HSE06 hybrid DFT predicts that orthorhombic ordered Hf0.25Zr0.75Pd2 (Immm) has a mean atomic volume of 17.1 Å³ per atom.
PET-OMat-S (machine-learned potential) predicts that tetragonal Fe3Cr (P4/mmm) has a mean atomic volume of 11.4 Å³ per atom.
r2SCAN meta-GGA predicts that Mg5Ag3In (P63/mcm) has a mean atomic volume of 19.7 Å³ per atom.
r2SCAN+rVV10 predicts that trigonal Pd2Te3 (P-3m1) has a mean atomic volume of 23.2 Å³ per atom.
As measured, EuBa2SbO6 (Fm-3m) has a volume of 15.29 Å³/atom (diffraction). BLYP gives double perovskite EuBa2SbO6 a mean atomic volume of 16.4 Å³ per atom.
r2SCAN meta-GGA predicts that tetragonal SnInRb (P4/nmm) has a mean atomic volume of 36.1 Å³ per atom.
r2SCAN meta-GGA gives tetragonal AlCo2Nb2Sb (I-42d) a mean atomic volume of 16.5 Å³ per atom.
r2SCAN meta-GGA predicts that tetragonal CuPt8 (I4/mmm) has a mean atomic volume of 14.9 Å³ per atom.
MACE-MPA-0 (machine-learned potential) gives orthorhombic FeMn (Cmcm) a mean atomic volume of 10.5 Å³ per atom.
r2SCAN meta-GGA gives orthorhombic CoTi4C2 (Cmcm) a mean atomic volume of 12.3 Å³ per atom.
DFT (PBEsol) predicts that orthorhombic Pd6TiY (Pmm2) has a mean atomic volume of 15.7 Å³ per atom.
r2SCAN meta-GGA gives orthorhombic AgNa2RbSO (Pmn2_1) a mean atomic volume of 24.1 Å³ per atom.
B3LYP+SOC gives Ba4YLu3O10 (C2) a mean atomic volume of 18.6 Å³ per atom.
In experiments on CuKC2 (P42/mmc), the volume is 22.92 Å³/atom (diffraction). r2SCAN meta-GGA predicts that tetragonal CuKC2 (P4/mmm) has a mean atomic volume of 22.3 Å³ per atom.
r2SCAN+D3(BJ) predicts that CuBC4N4 (P-43m) (+1.2% biaxial strain in the (111) plane) has a mean atomic volume of 15.6 Å³ per atom.
r2SCAN+rVV10 gives CsTlHgBr4 (P21/m) a mean atomic volume of 35.4 Å³ per atom.